Calculated properties

Sr2Sn2V4WMoO22 in P1 / r²SCAN / heat of formation: -2.48 eV atom⁻¹
Sc3BiSeS in Pmmm, 1/1 superlattice / GGA-PBEsol / heat of formation: -1.38 eV atom⁻¹
Li6MgGa2 in R-3m / r2SCAN+rVV10 / heat of formation: -0.19 eV atom⁻¹
Y2AuTe in Cmcm / r2SCAN+rVV10 / heat of formation: -1.25 eV atom⁻¹
MgNi2AuN in P4/mmm / r2SCAN+rVV10 / heat of formation: -0.30 eV atom⁻¹
InGaAl5Sb7 in R3m / r2SCAN+SOC (remark: doubtful: it includes the strain energy of another functional's geometry) / heat of formation: -0.25 eV atom⁻¹
SrSbAs in Cmm2 / r2SCAN+rVV10 / heat of formation: -0.88 eV atom⁻¹
ZrIn in I41/amd / r²SCAN / heat of formation: -0.39 eV atom⁻¹
Sn3Hg3Se2Te4 in C2/m, 33% unlike-species pairs, C2/m ordering / vdW-DF-C09 (remark: doubtful: it includes the strain energy of another functional's geometry) / heat of formation: -0.27 eV atom⁻¹
Y3CoAl3Sn2 in P-62m / HSE / heat of formation: -0.65 eV atom⁻¹
Ni3TeO6 in P21/c / r2SCAN+U / heat of formation: -1.20 eV atom⁻¹ [lab value: Ni3TeO6 (R3): formation enthalpy = -1265 kJ/mol (powder, 298 K, transpiration vapour pressure)]
Ag2InBO4 in I-4 / r²SCAN / heat of formation: -1.32 eV atom⁻¹
SrPd3Sn in Imma / r²SCAN / heat of formation: -0.60 eV atom⁻¹
LaInGaAl2 in Cmcm / DFT-LDA / heat of formation: -0.40 eV atom⁻¹
MoWO4 in P-421m / r²SCAN / heat of formation: -2.09 eV atom⁻¹
thiospinel FeCr2S4 / optB88-vdW / heat of formation: -0.73 eV atom⁻¹ [lab value: formation enthalpy = -488.4 kJ/mol (powder, 298.15 K, solid-state galvanic cell EMF)]
Co2PtPdSi2 in P-4m2 / DFT-LDA / heat of formation: -0.51 eV atom⁻¹
TiMoCAs in P-6m2 / rVV10 / heat of formation: -0.50 eV atom⁻¹
C15H10N2O in P-1 / r2SCAN+rVV10 / heat of formation: 0.03 eV atom⁻¹
Fr2(HF2)F2 in P4/mmm / r²SCAN / heat of formation: -2.19 eV atom⁻¹
Pt8Au in Immm / r²SCAN / heat of formation: 0.03 eV atom⁻¹
CsYTe2 in R3m / GGA-PBEsol / heat of formation: -1.39 eV atom⁻¹
Cu2CrVO4 in P2/m / r²SCAN / heat of formation: -1.81 eV atom⁻¹
Rh3Te2 in R32 / WC (remark: doubtful: it includes the strain energy of another functional's geometry) / heat of formation: -0.19 eV atom⁻¹